At the DFT-PBE level, cubic Hg$_4$Te$_3$Se (P$\bar{4}$3m) shows a bulk modulus K of 36 GPa.
According to MEAM (force field), rock-salt NbC (Fm-3m) (at 2.5 GPa) (remark: without LO-TO splitting) has a highest phonon wavenumber at q = 0 (without LO–TO splitting) of 532 cm⁻¹. When NbC (Fm-3m) at ambient pressure is measured, the zone-centre TO phonon is 17 THz (zone-centre optical mode, TO and LO not distinguished).
According to DFT-PBEsol, half-Heusler ScAuSn (remark: without LO-TO splitting) has a highest phonon wavenumber at q = 0 (without LO–TO splitting) of 208 cm⁻¹.
At the DFT-PBE level, Gd2MgMnO6 (P21/c) shows a magnetization M of 0.00 μB/atom.
At the DFT-PBEsol level, orthorhombic GeSi$_3$O$_8$ (Cmmm) (-0.8% biaxial strain in the (001) plane) shows a static dielectric constant ε$_0$ of 11.1.
According to DFT-PBE, tetragonal HfSnO$_4$ (I4$_1$md) has a V/N of 12.7 Å3/atom.
At the r2SCAN+rVV10 level, InVO4 (Cmcm) shows a mass density of 4.77 g cm⁻³, an energy relative to competing phases of -57 meV per atom and an atomization energy per atom of 5.48 eV atom⁻¹. When InVO4 (phase not stated) is measured, the density is 4.61 g/cm³ (crystalline phase).
At the DFT-PBEsol level, CsCl-type YAu shows a mass density of 10.63 g cm⁻³, an average nearest-neighbor distance ⟨d$_{NN}$⟩ of 3.072 Å, a cell length a of 3.547 Å and an average Au-site bond length (8 nearest neighbors) of 3.072 Å. When it is measured, a = 3.559 Å (diffraction).
According to DFT (r2SCAN), L10 TiAl (+3% biaxial strain in the (001) plane) has an electrical resistivity at 300 K of 19.4 μΩ cm. Experiment gives unstrained TiAl (phase not stated) a resistivity of 48.5 μΩ cm (fused sample).
At the DFT (r2SCAN) level, MgAgAu (P-3m1) shows a mass density of 10.37 g cm⁻³, an energy relative to competing phases of 35 meV per atom, an atomization energy per atom of 3.04 eV atom⁻¹ and a Fermi-level density of states of 0.29 per eV per atom.
According to DFT (r2SCAN), cubic HfPd$_2$Cd (Fm$\bar{3}$m) has a mass density of 12.09 g cm⁻³, an energy relative to competing phases of 2 meV per atom, an atomization energy per atom of 4.53 eV atom⁻¹ and a Fermi-level density of states of 0.51 per eV per atom.
At the r2SCAN+rVV10 level, triclinic KBa$_4$Nb$_3$S$_{12}$ (P1) shows a mass density of 3.38 g cm⁻³, an energy relative to competing phases of 31 meV per atom and an atomization energy per atom of 5.07 eV atom⁻¹.